DFT results

DFT-PBEsol run on SrGeSSe in P4/mmm finished: elastic Debye temperature θD = 297.8 K
r2SCAN+rVV10 run on cubic TiW(100) [bcc (100)] deposited on cubic KBr(100) (remark: this method failed a lab check: work of separation) finished: work per unit area to separate the interface into two free surfaces = 0.621 J m-2
r2SCAN+U run on Sr2FeTaO6 in P21/c finished: average volume per atom = 12.5 Å^3/atom [expt.: volume 12.57 Å³/atom (diffraction)]
r2SCAN+U run on La15Ni9O32 in P1 finished: average volume per atom = 13.5 Å^3/atom